Zr₂AlC (Cmcm, no. 63) was studied in SevenNet-0 (machine-learned potential), where its cell volume per atom equals 17.6 Å³/atom.

Within r2SCAN, Cd₂Sn₂As₂BiSb (C2, no. 5) (at 1 GPa) is found to have a cell volume per atom of 31.5 Å³/atom.

La5In4Ge (P4/mmm) was studied in r2SCAN, where its cell volume per atom equals 29.9 Å³/atom.

LuCoH₃ (Cmcm, no. 63) was studied in r2SCAN, where its cell volume per atom equals 8.6 Å³/atom.

FeAu3 (I4/mmm) was studied in HSE06, where its cell volume per atom equals 16.8 Å³/atom.

HfZn₂Si (P4/mmm, no. 123) was studied in r2SCAN, where its cell volume per atom equals 15.4 Å³/atom.

ZnSc2GeN4 (Pm) was studied in r2SCAN, where its cell volume per atom equals 13.0 Å³/atom.

Within PBEsol, MgTe2 (Pnnm) is found to have a cell volume per atom of 29.6 Å³/atom. In experiments on MgTe2 (Pa-3), the volume is 28.89 Å³/atom (diffraction).